Computed values

compound; symmetry; method; remark; result; measured
Ca2Pt9B4; P-6m2; r2SCAN meta-GGA; -; "crystal density 13.42 g/cc; formation energy with respect to competing phases -38 meV atom⁻¹; cohesive energy 6.01 eV per atom; N(EF) 0.18 per eV per atom"; -
CaCu5-type Ni5Y; -; r2SCAN+rVV10; -; volume per atom 13.1 Å³ per atom; volume 13.58 Å³/atom (diffraction)
D03 NiFe3; -; r2SCAN meta-GGA; -; "crystal density 8.10 g/cc; formation energy with respect to competing phases 27 meV atom⁻¹; cohesive energy 4.70 eV per atom; N(EF) 0.69 per eV per atom"; -
Cu2Ca2I; P6_3/mmc; r2SCAN meta-GGA; -; formation energy -0.65 eV per atom; -
InAuPdSb; P3m1; PET-OMAD-S (machine-learned potential); -; volume per atom 21.0 Å³ per atom; -
Ru2NaCsO6; C2/m; r2SCAN+rVV10; -; calculated minimum vertical gap between the valence and conduction bands 1.07 eV; -
Zr2FeKSe5; P2_1/m; r2SCAN meta-GGA; -; "crystal density 4.64 g/cc; cohesive energy 4.59 eV per atom"; -
FeLi3N2; Ibam; DFT-LDA; -; net spin moment 0.01 Bohr magnetons per atom; -
CaZn2As2; P-3m1; revTPSS; -; harmonic average of the effective mass of holes over crystal directions 0.159 mₑ; -
Rb2NaMnO4; P21/m; DFT (PBE); -; "crystal density 3.56 g/cc; formation energy with respect to competing phases -62 meV atom⁻¹; cohesive energy 4.11 eV per atom"; -
PtTa; Cmcm; DFT (PBE); -; "crystal density 18.51 g/cc; formation energy with respect to competing phases 84 meV atom⁻¹; cohesive energy 7.39 eV per atom; N(EF) 1.00 per eV per atom"; -
UFe3O6; R-3; r2SCAN+rVV10; -; "crystal density 6.94 g/cc; formation energy with respect to competing phases 111 meV atom⁻¹; cohesive energy 5.96 eV per atom"; -
Ni4DyB4; P4_2/n; DFT (PBE); -; "crystal density 7.70 g/cc; formation energy with respect to competing phases 64 meV atom⁻¹; N(EF) 0.46 per eV per atom"; -
VNbO4; Cmmm; DFT (PBE); -; "electronic density of states near the Fermi level (within about 0.2 eV) 0.565 states/eV per atom; spin polarisation near the Fermi level 82.99 %; max. atomic spin moment ms 1.494 μB"; -
RbTcO3; Pm-3m; r2SCAN meta-GGA; -; "minimum plasma energy over polarizations 3.88 eV; solar absorptance of a flat surface 50 %; luminous transmittance T_lum at a film thickness of 20 nm 72 %"; -
Cs2NiPdCl6; Fm-3m; r2SCAN+U+rVV10; -; "highest magnetic moment on any atom 1.55 μB; Js 0.00 T"; -
NaCsGeF6; F-43m; HSE06 hybrid DFT; -; calculated E_gap 8.39 eV; -
Rh3Se8; R-3; r2SCAN, for the best-conducting or the mean polarisation; -; lowest plasmon energy (best-conducting or mean polarization) 21.64 eV; -
ZnLa; R-3m; DFT (PBE); -; electronic density of states near the Fermi level (within about 0.4 eV) 0.944 states/eV per atom; -
InCaBr3; Cmcm; r2SCAN+rVV10; -; "crystal density 4.13 g/cc; formation energy with respect to competing phases -3 meV atom⁻¹; cohesive energy 3.54 eV per atom"; -
Si3NbN4; Pm-3m; DFT (PBEsol); without LO-TO splitting; highest optical phonon frequency at Γ 541 1/cm; -
GaZn2NaO4; I-42m; HSE06 hybrid DFT; -; calculated minimum vertical gap between the valence and conduction bands 3.35 eV; -
Nb3Pb2O9; P4/mmm; r2SCAN meta-GGA; -; "crystal density 7.22 g/cc; formation energy with respect to competing phases 63 meV atom⁻¹; cohesive energy 6.06 eV per atom; N(EF) 0.25 per eV per atom"; -
Al3NiCoRu; P4mm; SevenNet-0 (machine-learned potential); without LO-TO splitting; highest optical phonon frequency at Γ 356 1/cm; -